Calculations on Au5Zn2In (space group Cmmm) with r2SCAN meta-GGA yield a Drude plasma frequency of 6.64 eV, an rms Fermi velocity ⟨v_F²⟩^(1/2) of 11.0 ×10⁵ m/s, an electrical resistivity times electron MFP of 13.0 ×10⁻¹⁶ Ω m², an ω_p,min of 6.42 eV, a highest plasma frequency ω_p in any direction of 6.78 eV and a figure of merit ρλ along the optimal transport axis of 12.1 ×10⁻¹⁶ Ω m².
With r2SCAN+U, we obtain for Cr5 O16 P4 (space group #2) an electron DOS mass m_de of 25 m0, an effective density of states in the conduction band at 300 K of 3.1e+21 cm^-3, an energy difference from the first conduction band to the next with the same spin of 0.09 eV, an opposite-spin CB edge relative to the overall CB minimum of 0.01 eV, an effective hole mass for density of states calculations of 16 m0 and a valence band effective density of states N_v at 300 K of 1.5e+21 cm^-3.
With r2SCAN meta-GGA, we obtain for a defect pair of a carbon-on-gallium substitution and a cadmium-on-gallium substitution (C_Ga–Cd_Ga) in gallium nitride (GaN) a binding energy E_b (> 0 is attractive) for C_Ga (q = +1) + Cd_Ga (q = 0) → (C_Ga-Cd_Ga) (q = +1) of 1.24 eV and a binding energy E_b (> 0 is attractive) for C_Ga (q = +1) + Cd_Ga (q = -1) → (C_Ga-Cd_Ga) (q = 0) of 1.07 eV.
With r2SCAN with HSE06 band edges, we obtain for Hf3Rh5 on GaSb(110) (remark: this method failed its lab check) an electron injection barrier of 0.32 eV and a hole injection barrier of 0.22 eV.
Experiment gives SrZrO3 (Pnma) a bulk modulus of 157 GPa (powder, quoted from McKnight et al. and Knight and Bull). Calculations on strontium zirconate (SrZrO3) (space group #63) with r2SCAN meta-GGA yield a bulk modulus of 160 GPa.
Calculations on Si1 Te3 Ti1 (space group #148) with r2SCAN+rVV10 yield a formation energy from the elements of -0.50 eV atom⁻¹.
Calculations on the (111) surface plane of B2 Fe5 (space group #65) (B termination above Fe) with r2SCAN meta-GGA yield a mean of the two principal surface stresses (tension positive) of 2.8 N/m.
Calculations on Al2 Ni5 Zn1 (space group #65) with r2SCAN meta-GGA yield a cell volume per atom of 11.3 Å^3/atom.
With r2SCAN+rVV10, we obtain for Bi2 Ca1 Hf1 (space group #166) a n(Hf 5d) per atom summed over filled states of 2.8, a n(Bi 6s) per atom summed over filled states of 1.7, an E_F-referenced center of mass of the occupied Bi 6s partial DOS of -11.06 eV, a n(Bi 6p) per atom summed over filled states of 4.2 and an E_F-referenced center of mass of the occupied Bi 6p partial DOS of -2.55 eV.
With r2SCAN+rVV10, we obtain for Cs6AlSb3 (space group P21/m) a formation energy from the elements of -0.64 eV atom⁻¹.
With r2SCAN meta-GGA, we obtain for La2 O6 Ru1 Zn1 (space group #148) a phonon free energy F_ph(50 K) of 53 meV per atom, a phonon free energy F_ph(100 K) of 51 meV per atom, a phonon free energy F_ph(200 K) of 39 meV per atom, a phonon free energy F_ph(298 K) of 18 meV per atom, a phonon free energy F_ph(600 K) of -85 meV per atom and a phonon free energy F_ph(1000 K) of -278 meV per atom.
With r2SCAN meta-GGA, we obtain for ordered Hf2.5Zr0.5Se4 (space group #1) a cell volume per atom of 22.0 Å^3/atom.
Calculations on CoAl(110) deposited on β-NaFeO2-type LiGaO2(100) with r2SCAN+rVV10 yield a metal–substrate distance of 1.75 Å.
With r2SCAN+rVV10, we obtain for Nd1 Te2 Tl1 (space group #166) (remark: 4f moments left out) a magnetic moment of 0.00 μB/atom.
With HSE06 hybrid DFT, we obtain for CdGaSbTe (space group Pmn21) a cell volume per atom of 31.9 Å^3/atom.
With r2SCAN meta-GGA, we obtain for 6H-barium ruthenate (space group #194) a modulus of elasticity in shear of 61.6 GPa, a Young's modulus (Y) of 162 GPa, a Poisson ratio of 0.32, a mass density of 7.07 g/cm^3, an incompressibility K of 147 GPa and a universal anisotropic index of 0.25.
Calculations on the (211) surface of Ba2CaReO6 (space group P-1) (ending in O over O and Ba2CaReO2) with r2SCAN meta-GGA yield a WF of 2.88 eV.
Calculations on Cu2GeSeS2 (space group Cc) with r2SCAN meta-GGA yield a cell volume per atom of 19.3 Å^3/atom.
Calculations on Au1 P1 (space group #74) (T/K = 300) with r2SCAN meta-GGA yield a 3rd-order/2nd-order force ratio in percent for thermal displacements with classical statistics of 16, a percentage of the inverse lifetime of heat-carrying phonons due to four-phonon collisions of 25 and a coherence contribution to lattice thermal conductivity in percent of 0.00.
Calculations on Al1 Fe4 V3 (space group #47) with r2SCAN meta-GGA yield a n(V 3d) per atom summed over filled states of 3.9, an E_F-referenced center of mass of the occupied V 3d partial DOS of -2.47 eV, a n(Fe 3d) per atom summed over filled states of 6.8, an E_F-referenced center of mass of the occupied Fe 3d partial DOS of -2.82 eV, a n(Al 3p) per atom summed over filled states of 2.7 and an E_F-referenced center of mass of the occupied Al 3p partial DOS of -3.75 eV.
Calculations on Al3 Ru2 (space group #139) with PBEsol+DMFT yield a maximum long-time d-shell magnetic moment in the paramagnetic phase of 0.069 Bohr magnetons, a largest instantaneous d-shell magnetic moment of 1.364 Bohr magnetons and a quasiparticle mass enhancement of 1.079.
Calculations on MgPaSbO6 (space group P-31c) with r2SCAN meta-GGA yield a magnitude of the O quadrupole coupling constant of 4.86 MHz and a frequency of the uppermost O NQR line of 1.41 MHz.
Calculations on La2TiRh3P4 (space group P-4m2) with r2SCAN meta-GGA yield a closest Rh–P contact distance of 2.35 Å, a closest Ti–P contact distance of 2.51 Å and a closest La–P contact distance of 3.11 Å.
With r2SCAN meta-GGA, we obtain for ordered Nb3Sn0.75Ge0.25 (space group #47) a formation energy from the elements of -0.25 eV atom⁻¹.